At the r2SCAN+U level, orthorhombic La2CoO4 shows a volume of 14 Å³ per atom. In experiments on it, the volume is 13.50 Å³/atom (diffraction). According to MACE-MPA-0 (machine-learned potential), the cadmium magnesium titanium selenide CdMgTiSe4 (I-4, No. 82) has an elastic constant C44 of 12.58 GPa, a Poisson's ratio (Hill average) of 0.246, a longitudinal speed of sound in a polycrystal of 2.986 km/s, a transverse speed of sound in a polycrystal of 1.732 km/s and an elastic Debye temperature of 186.3 K. According to HSE06 with spin–orbit coupling, the Al0.25In0.75As/InP0.3125As0.6875 heterojunction, strained to InP0.3125As0.6875 (001) has an electron barrier from the first layer into the second of -0.184 eV, a hole barrier from the first layer into the second of 0.005 eV, a theoretical first layer's gap of 0.784 eV and a theoretical second layer's gap of 0.605 eV. According to r2SCAN with HSE06 band edges, a C atom occupying a Ge lattice site in ordered Ge0.125Si0.875 (P-43m, No. 215) (in the growth that favours it most) has a formation energy with Fermi level at valence band top (charge 0) of 2.04 eV. According to r2SCAN and r2SCAN+rVV10, GaAlP2S8 (P222) (remark: signs depend on the cell's orientation) has a Pockels coefficient (r52) of 0.33 pm/V, a Pockels coefficient (r41) of 0.17 pm/V and a Pockels coefficient (r63) of -0.02 pm/V. According to r²SCAN, Ho2Ti3Si4 (P41212) has a states at the Fermi level of 0.61 per eV per atom. At the r²SCAN level, Nb7Rh (R-3m) shows a reflectance (450 nm) of 59 %, a reflectance (550 nm) of 65 %, a reflectance (633 nm) of 68 % and a reflectance (650 nm) of 68 %. At the HSE level, the potassium barium uranium oxide KBa4U3O12 (Im-3m, No. 229) shows a theoretical band gap of 3.8 eV.